crystal  space group  system  functional  average volume per atom [Å3/atom]  experimental value
rock-salt SnS  Fm-3m  -  vdW-DF3-opt2  24.5  volume 24.39 Å³/atom (diffraction)
orthorhombic magnesium nickel chromium oxide MgNiCrO4  Imma  -  r2SCAN meta-GGA  10.1  -
HfSe2  R-3m  -  r2SCAN+D4  26.4  -
cubic K2SnF6 (potassium hexafluorostannate)  Fm-3m  -  r2SCAN meta-GGA  16.6  -
NbWTe4  P-6m2  -  rev-vdW-DF2  26.3  -
tetragonal intermetallic TiCuAl2  P4/mmm  -  r2SCAN meta-GGA  14.5  -
Zr2Fe3Au  P63/mmc  -  r2SCAN meta-GGA  15.9  -
NaCl-type barium selenide  -  (001) biaxial strain, ε = -2%  DFT (PBEsol)  34.1  unstrained BaSe (Fm-3m): volume 35.94 Å³/atom (diffraction)